First-principles data

lithium strontium nickel nitride (Li3Sr3Ni4N4) (space group Immm, orthorhombic) | r2SCAN (remark: metallic, and in good metals electrons carry most of the heat) | bulk over shear modulus: 2.02 | longitudinal sound speed: 5.54 km/s | transverse sound speed: 3.02 km/s | mean sound speed: 3.37 km/s | Debye temperature: 392 K | minimum lattice thermal conductivity: 0.99 W/(m K)
gallium aluminum phosphide (Ga2AlP3) (space group Cm, monoclinic), -1% (010) biaxial strain | r2SCAN | longest distance from Al to its first shell of neighbours: 2.358 Å | strain normal to the (010) plane: 0.593 %
La2Ir4ZnGa3 (space group P-4m2) | r2SCAN | interband ε2 (0.5 eV): 38 | interband ε2 (0.75 eV): 32 | interband ε2 (1 eV): 25 | interband ε2 (1.25 eV): 26 | interband ε2 (1.5 eV): 30 | interband ε2 (2 eV): 22
cesium silver oxide (CsAgO) (space group I4/mmm, tetragonal), Cs_i center | r²SCAN+rVV10 with HSE06 band edges | transition level above valence band (+1/0): 2.62 eV | transition level below conduction band (+1/0): 0.12 eV
cubic Cs2AgBiCl6 | r²SCAN with spin–orbit coupling | undoped carriers of each sign (900 K): 3.9e+15 per cm³
4H-SiC (space group P63mc), +2.4% uniaxial strain along [11-20] | MEAM (force field) | volume: 10.5 Å³/atom; vs measured: unstrained SiC (R3m): volume 10.33 Å³/atom (diffraction)
barium oxide (BaO2) (space group C2/c, monoclinic), free carriers (electrons) | HSE06 with spin–orbit coupling | Seebeck coefficient at 300 K (doping 1e+18 per cm³): -530 μV/K | Seebeck coefficient at 300 K (doping 1e+19 per cm³): -334 μV/K | Seebeck coefficient at 300 K (doping 1e+20 per cm³): -152 μV/K | Seebeck coefficient at 300 K (doping 1e+21 per cm³): -44 μV/K
manganese niobium fluoride (MnNbF6) (space group Fm-3m, cubic), (100) facet, outermost layer F, subsurface MnNbF4, from the bulk band edges | r²SCAN+U | surface electron affinity: 4.03 eV
β′-As2Te3 | HSE06 | undoped Seebeck coefficient (third, 300 K): -250 μV/K | undoped Seebeck coefficient (third, 600 K): -83 μV/K | undoped Seebeck coefficient (third, 900 K): -27 μV/K
Pb2TeO5 (space group C2/c), electrons | HSE06 with spin–orbit coupling | Seebeck coefficient at 300 K (doping 1e+18 per cm³): -449 μV/K | Seebeck coefficient at 300 K (doping 1e+19 per cm³): -256 μV/K | Seebeck coefficient at 300 K (doping 1e+20 per cm³): -95 μV/K | Seebeck coefficient at 300 K (doping 1e+21 per cm³): -36 μV/K
KCoIO6 (space group P312, trigonal) | HSE06 | sizes of the largest moments within atomic spheres (Co): 0.90 μB
Sc5CN4 (space group I4/m, tetragonal) | r2SCAN | interband ε2 (3 eV): 5.4 | interband ε2 (5 eV): 5.1
Ni(O2)F (space group C2221) | r²SCAN+U | interband ε2 (0.5 eV): 17 | interband ε2 (0.75 eV): 18 | interband ε2 (1 eV): 12 | interband ε2 (1.25 eV): 7.5 | interband ε2 (1.5 eV): 2.6 | interband ε2 (2 eV): 0.98
K(H2S)(SH) (space group Cmc2_1, orthorhombic) | HSE06 | calculated layer band gap: 5.08 eV
CaFe2O4 (space group Pnma), at 300 K | r²SCAN+U | lattice thermal conductivity: 7.4 W/(m K) | isotopically pure lattice thermal conductivity: 7.4 W/(m K) | lattice thermal conductivity in 100 nm grains: 5.5 W/(m K) | lattice thermal diffusivity: 2.4 mm²/s | isochoric heat capacity: 3.06 MJ/(m³ K) | heat capacity weighted anharmonic linewidth percent of frequency: 2.2
ZrHf2S3Se3 (space group P3m1, trigonal) | r²SCAN+rVV10 | hole mass (harmonic mean over directions): 0.318 m_e